Simulation summary

* CdMgSi2As4 in I-4, +1.2% uniaxial strain along [110]: PBE0-1/3 calculated smallest direct gap 2.895 eV
* Ba2ZrSnO6 in I4/m: PBEsol calculated smallest direct gap 4.209 eV; vs expt.: BaZr0.5Sn0.5O3 (alloy, Pm-3m): band gap = 4.2 eV (UV-vis diffuse reflectance at room temperature)
* Ga2Cu2SeTe3 in C2, -1.2% biaxial strain in the (001) plane: HSE06 calculated smallest direct gap 1.340 eV, energy relative to the unstrained cell 2.189 meV/atom, mean in-plane stress, positive in tension -1.137 GPa
* Zn4SeSPo2 in I-4, +1% uniaxial strain along [110]: r²SCAN+SOC calculated smallest direct gap 0.415 eV
* Cd5OTe4 in I-4m2, -3.6% uniaxial strain along [001], other dimensions held: GW (G₀W₀@r²SCAN) calculated smallest direct gap 1.488 eV
* CsIO3 in R3m, on the lattice of RbIO3: DD-RSH-CAM calculated smallest direct gap 5.394 eV; vs expt.: unstrained CsIO3 (R3m): band gap = 4.2 eV (powder)
* PNO2F6 in C2/m, at 1 GPa: HSE06+D3 calculated smallest direct gap 5.867 eV
* LaTeCl in Pnma: evGW0@r²SCAN calculated smallest direct gap 2.324 eV